* amorphous Si0.95N0.05 (density 2.297 g/cm³): r2SCAN+rVV10 (remark: a learned potential made the glass) pressure -0.8 GPa
* tetragonal Au-In-Ga compound AuInGa2 (P4/mmm, #123), on the lattice of AuInSn2: HSE06 hybrid DFT lowest optical phonon at the zone centre (negative if imaginary) -27.66 cm⁻¹
* trigonal NaAlVCl6 (sodium aluminum vanadium chloride) (P-31c, #163): r2SCAN+U distance to the next valence band of its spin 0.00 eV
* tetragonal Gd2Mo2O7 (gadolinium molybdenum oxide) (I41/a, #88): r2SCAN+U volume 13 Å³ per atom
* ZrFe2Si2 (I4/mmm), (101) surface, ending in Si over Fe: r2SCAN meta-GGA surface energy 2.2 J/m²
* tetragonal TiNbC2 (titanium niobium carbide) (I41/amd, #141): r2SCAN, Reuss's bound at 300 K Reuss bulk modulus at 300 K by r2SCAN 279.5 GPa
* ReW2S6 (Cm): rev-vdW-DF2 energy of formation -0.8 eV per atom
* monoclinic C12H4Cl4S4 (P21/c, #14), at 1 GPa: r2SCAN+D3(BJ) lattice constant a 3.975 Å, lattice constant b 13.73 Å, lattice constant c 12.09 Å, density 2.109 g/cm³, mean distance to the nearest neighbour 1.407 Å, shortest distance from C to its first shell of neighbours 1.080 Å [measured: C12H4Cl4S4 (P21/c): a = 4.289, b = 13.968, c = 11.991 Å (single crystal, 123.1 K, single-crystal X-ray diffraction, on the paper's own axes)]
* L12 Ni3Ge, +1.6% uniaxial strain along [111]: r2SCAN+rVV10 density of states within about 0.2 eV of the Fermi level 0.582 states/eV per atom, mean Fermi velocity 1.524 10⁵ m/s, energy relative to the unstrained cell 2.659 meV/atom, uniaxial stress, positive in tension 4.825 GPa
* monoclinic Cs2Am3O6 (cesium americium oxide) (C2/m, #12): HSE06 hybrid DFT computed band gap 0.1 eV
* θ-MnN (I4/mmm), +3% uniaxial strain along [110]: PBEsol+SOC net moment 0.0 μB per atom
* orthorhombic indium niobate (InNbO4) (Pnc2, #30): r2SCAN meta-GGA elastic constant (C44) 60.5 GPa, elastic constant (C55) 56.8 GPa, elastic constant (C66) 92.2 GPa
* tetragonal SnBi2Te (tin bismuth telluride) (P4/nmm, #129): r2SCAN+rVV10 absorption of a small sphere in water (400 to 700 nm) 8.6 μm²/μm³, absorption of a small sphere in water (700 to 1350 nm) 2.1 μm²/μm³
* amorphous La53Ti33Si14 oxide: r2SCAN+rVV10 (remark: a learned potential made the glass) Cahill-Pohl minimum thermal conductivity at 300 K 0.84 W/(m K), Cahill-Pohl minimum thermal conductivity at high temperature 0.93 W/(m K), longitudinal speed of sound 4.92 km/s, transverse speed of sound 2.45 km/s
* tetragonal Sr2CuO2IBr (I4mm, #107): r2SCAN+U+rVV10 energy above hull 3 meV/atom, density 5.34 g/cm³, formation energy with spin-orbit coupling -2.128 eV/atom
* hexagonal NbRuB (niobium ruthenium boride) (P-62m, #189): r2SCAN meta-GGA volume 12 Å³ per atom
* orthorhombic ordered CdTe0.75Se0.25 (Pmm2, #25), vacant Se site: r2SCAN+rVV10 with HSE06 band edges (remark: further charges may be stable) zero phonon line (hole capture at charge +1) 1.12 eV, classical barrier to nonradiative capture (hole capture at charge +1) 0.00 eV
* Ti2Fe2Pt2GaAl (P-4m2): r2SCAN meta-GGA states at the Fermi level per eV per atom of its element (Ti 3d) 0.37, states at the Fermi level per eV per atom of its element (Fe 3d) 0.50, states at the Fermi level per eV per atom of its element (Pt 5d) 0.15, states at the Fermi level per eV per atom of its element (Ga 4s) 0.021, states at the Fermi level per eV per atom of its element (Ga 4p) 0.14, states at the Fermi level per eV per atom of its element (Al 3p) 0.15
* cubic Ni3Sb (nickel antimonide) (Pm-3m, #221): r2SCAN meta-GGA magnetisation 0.092 T, spin polarisation at Fermi level 21 %
* Si(110) with a Nb3Ga2 overlayer: r2SCAN with HSE06 band edges (remark: this method failed its lab check) electron barrier 0.28 eV, hole barrier 0.84 eV
* Ni2ZnAl2 (P4/mbm): r2SCAN meta-GGA bulk modulus 146 GPa
* (Ag0.875Cu0.125)2ZnSiS4 (Pc, #7), chemically disordered alloy: HSE06 hybrid DFT computed band gap with spin-orbit coupling 2.91 eV, computed least direct gap 3.05 eV, computed gap bowing 0.50 eV
* rhombohedral Be2SbO3F (R3, #146): diffusion Monte Carlo on cohesion (with LDA's fixed nodes, against r2SCAN+rVV10) correction by diffusion Monte Carlo to the cohesive energy -0.21 eV per atom
* CsWCl6 (R-3): r2SCAN+U+rVV10 energy above hull 8 meV/atom, density 3.95 g/cm³ [measured: CsWCl6 (C2/c): density 3.82 g/cm³ (single crystal)]
* Co3Pt7 (C2/m): r2SCAN+rVV10 bulk modulus 253 GPa
* KNa5H4F2 (Cm): HSE06 hybrid DFT computed band gap 4.7 eV
* wurtzite GaN (P63mc), Sc on Ga's site next to a vacancy of Ga: r2SCAN meta-GGA (remark: Sc_Ga–v_Ga can rearrange into a lower defect) transition level above valence band (+1/0) -0.07 eV, transition level above valence band (0/-1) 0.85 eV, transition level above valence band (-1/-2) 1.33 eV, transition level above valence band (-2/-3) 1.69 eV
* trigonal Sc-Pt-In compound Sc2Pt3In (P-3m1, #164): r2SCAN meta-GGA colour CIELAB (L*) 76, colour CIELAB (a*) 10, colour CIELAB (b*) 26, colour CIELAB (C*) 28
* triclinic C13H10ClNO2 (P-1, #2): r2SCAN+rVV10 nearest neighbours (H–O) 1.01 Å, nearest neighbours (H–N) 1.02 Å, nearest neighbours (C–H) 1.08 Å, nearest neighbours (C–O) 1.25 Å, nearest neighbours (C–N) 1.37 Å, nearest neighbours (C–C) 1.38 Å
* trigonal ordered Ga0.875Al0.125S (P3m1, #156): rVV10 mean electron mass 0.20 electron masses
* cubic Nb-Ni-Cu-Al compound NbNiCuAl (F-43m, #216): r2SCAN meta-GGA plasma frequency 4.49 eV, rms Fermi velocity 4.40 ×10⁵ m/s, resistivity times mean free path 11.3 ×10⁻¹⁶ Ω m²
* monoclinic lithium metaplumbate (Li2PbO3) (C2/c, #15), negative charge carriers (e⁻): r2SCAN + spin-orbit coupling Seebeck coefficient at 900 K (doping 1e+18 per cm³) -525 μV/K, Seebeck coefficient at 900 K (doping 1e+19 per cm³) -328 μV/K, Seebeck coefficient at 900 K (doping 1e+20 per cm³) -150 μV/K